1. NpUSr₂O₆ [P2₁/c]: r2SCAN+U formation energy per atom -3.49 eV/atom
2. amorphous In–Ge–Se–S (16 at.% In, 18 at.% Ge, 37 at.% Se and 29 at.% S): r2SCAN+rVV10 (remark: a learned potential made the glass) harmonic specific heat at 100 K 0.223 J g⁻¹ K⁻¹, harmonic specific heat at 150 K 0.275 J g⁻¹ K⁻¹, harmonic specific heat at 200 K 0.304 J g⁻¹ K⁻¹, harmonic specific heat at 250 K 0.320 J g⁻¹ K⁻¹, harmonic specific heat at 300 K 0.330 J g⁻¹ K⁻¹, harmonic specific heat at 400 K 0.341 J g⁻¹ K⁻¹
3. LaAtBr₂ [P2₁/m]: r2SCAN+rVV10 effective electron mass at 14° to the [101] direction 20 m_e, effective electron mass at 10° to the [101̄] direction 24 m_e, effective electron mass in the b direction 44 m_e
4. HfCaN₂ [R3̄m]: r2SCAN C11 398 GPa, C12 87.6 GPa, C13 73.2 GPa, C33 370 GPa, C44 123 GPa, C14 3.8 GPa
5. FeAgF₅ [C2/c]: HSE06 size of the largest magnetic moment inside any iron atomic sphere 4.07 μB, size of the largest magnetic moment inside any silver atomic sphere 0.62 μB
6. ScFe2NiC [P4/mmm]: r2SCAN with spin–orbit coupling Sc orbital moment for magnetization along the c axis -0.003 μB, mL(Sc) with spins along the a direction -0.003 μB, mL(Fe) with spins along the a direction 0.041 μB
7. CdTl₂NaCl₅ [Cmc2₁]: r2SCAN+rVV10 formation energy per atom -1.47 eV/atom
8. 2H-MoSe2 [P63/mmc], Re on Mo's site: r2SCAN+rVV10 with HSE06 band edges ZPL (h⁺ capture at q = 0) 1.04 eV, relaxation energy for hole capture in charge state 0 0.19 eV, average phonon energy ⟨ħω⟩ for hole trapping at a defect of charge 0 19 meV, lower-bound Huang-Rhys factor for capture of a hole by the defect with charge 0 9.8, classical barrier ΔEb for non-radiative hole capture in the 0 charge state 0.98 eV, free-to-bound emission peak (radiative hole capture, initial q = 0) 0.85 eV
9. α-Mg3Bi2 [P-3m1]: r2SCAN+rVV10, Reuss's bound at 300 K incompressibility 39 GPa; vs experiment: bulk modulus 38.4 GPa (resonant ultrasound spectroscopy)
10. C15 TaV2 [Fd-3m]: PBEsol with spin–orbit coupling relative increase in electrical resistivity with temperature at 300 K 0.38 % per K, ρ(77 K) 8.4 uOhm cm, lowest 8 nm nanowire resistivity among the three axes at 300 K 86 uOhm cm, current-weighted MFP at 300 K 1.8 nm, Drude relaxation time at 300 K 6.3 fs, electron thermal conductivity ke at 300 K (WF law) 10 W/(m·K)
11. GaFe₃N [R3̄m]: r2SCAN magnetic moment 0.00 Bohr magnetons per atom
12. Zn₂La₂SbAsO₂ [P4mm]: r2SCAN shifted to the HSE06 gap refractive index in the long-wavelength limit 3.09, high-frequency dielectric constant 9.53, refractive index n (λ = 589 nm) 3.55, long-wavelength Δn 0.181, birefringence value (Δn) at λ = 589 nm 0.352, optical absorption edge at 1 μm⁻¹ (direct transitions only) 2.19 eV
13. WSTe [R3m], (0001)-plane biaxial strain: +1%: rev-vdW-DF2 strain-induced change in total energy 2.831 meV/atom, mean in-plane normal stress in the tension-positive convention 2.024 GPa
14. C₉H₉NO₅S [P1̄]: r2SCAN+rVV10 shortest O–S bond length 1.44 angstrom
15. Al₃CrZr₃Si₂ [P6̄2m]: r2SCAN average DOS within approximately ±0.2 eV of the Fermi level 0.524 states/eV per atom, spin polarization near the Fermi level -10.04 %, Hill-averaged shear modulus GH 78.31 GPa, Hill Young's modulus EH 195.4 GPa, elastic stiffness c11 215.9 GPa, elastic stiffness c12 81.28 GPa
16. MgPbTl₂O₆ [R3]: r2SCAN shifted to the HSE06 gap real part of the refractive index at 589 nm with the electric field perpendicular to c 2.74, nc(589 nm) 2.55